Calculated properties

We ran r²SCAN+rVV10 on K(110) on LiF(110) (rock salt structure) (remark: this method failed a lab check: a work of adhesion's change between two substrates) and found that its work of interfacial separation per unit area is 0.270 J/m^2, its adhesion energy Wad (capped at twice the metal's surface energy) is 0.265 J/m^2 and its equilibrium wetting angle θeq is 0 °. We ran r²SCAN on Y2Co7 intermetallic (R-3m) and found that its volumetric mass density is 7.57 g cm⁻³, its energy relative to the most stable decomposition products is 35 meV/atom and its cohesive energy (E_coh) is 4.68 eV/atom. When Ag5Al2F12 (silver aluminum fluoride) (C2/m) is calculated with r²SCAN shifted to the HSE06 gap, the n(0) is 1.79, the high-frequency dielectric constant ε∞ is 3.22, the refractive index at 589 nm is 2.12, the optical birefringence (λ → ∞) is 0.254, the refractive-index anisotropy at 589 nm is 0.866 and the photon energy at which the direct absorption coefficient reaches 1 μm⁻¹ is 2.07 eV. When HfPb2GeO8 (Cmm2) is calculated with PBEsol (remark: doubtful: the gap is so narrow that the bands may be inverted), the harmonic mean of the directional hole effective masses is 1.791 m_0. In the lab, Si (Ia-3) at ambient pressure shows a band gap of 0.03 eV (far-infrared transmission). We ran HSE06 on silicon-III (P = 4.5 GPa) and found that its calculated VBM–CBM gap is 0.0 eV. We ran r²SCAN+rVV10 on RbPbPaS4 (rubidium lead protactinium sulfide) (Imma) and found that its mean net atomic charge of Rb from Bader analysis is 0.82 e, its mean net atomic charge of Pb from Bader analysis is 1.06 e, its mean net atomic charge of Pa from Bader analysis is 2.33 e and its mean net atomic charge of S from Bader analysis is -1.06 e. When double perovskite Ca2FeSbO6 (evaluated at temperature T = 300 K) is calculated with r²SCAN+U, the frequency ω at which the normalized cumulative κL reaches 50% is 85 cm^-1 and the frequency ω at which the normalized cumulative κL reaches 90% is 206 cm^-1. When Cd3Nd intermetallic (Fm-3m) is calculated with PBEsol (remark: not the ground state), the volume per atom is 23 Å³ per atom. We ran HSE06 on Au2InGaTe4 (gold indium gallium telluride) (I-42m) and found that its ΔEf is -0.3 eV/atom. When Si_Zr-Y_Zr in baddeleyite (zirconia) is calculated with r²SCAN, the trap level Et − Ev (0/-1) is 0.33 eV. When YAl2Sn2 intermetallic (Cmcm) is calculated with r²SCAN (remark: elastically unstable), the stiffness matrix element C11 is 101 GPa, the stiffness matrix element C12 is 59.5 GPa, the stiffness matrix element C13 is 45.8 GPa, the stiffness matrix element C22 is 85.1 GPa, the stiffness matrix element C23 is 54.7 GPa and the stiffness matrix element C33 is 109 GPa. When Rh4CuAl5 intermetallic (P4/mmm) ((001)-plane biaxial strain: +1.2%) is calculated with PBEsol, the volume per atom is 13 Å³ per atom. When LaPtGaSi (Cmcm) is calculated with r²SCAN, the shear modulus is 56.6 GPa, the E is 145 GPa, the Poisson ratio (ν) is 0.28, the volumetric mass density is 8.73 g cm⁻³, the bulk modulus is 109 GPa and the universal anisotropy index (5G_V/GR + KV/KR − 6) is 0.13. We ran r²SCAN on Ba2TiOF6 (Cc) and found that its band center of the strongest IR absorption is 660 cm^-1, its band strength A of the most intense IR absorption is 1642 km/mol, its total IR intensity is 5069 km/mol and its max. polar LO freq. is 912 cm^-1. We ran r²SCAN on Sr2Zn15Ga2 (R-3m) and found that its Ga quadrupolar coupling constant CQ (absolute value) is 25.1 MHz and its highest ν_NQR(Ga) is 12.6 MHz. We ran PBEsol on MgSe2 (R-3m) (+3.6% biaxial strain in the (0001) plane) and found that its lowest zone-center optical phonon frequency (negative if imaginary) is 74.78 cm^-1.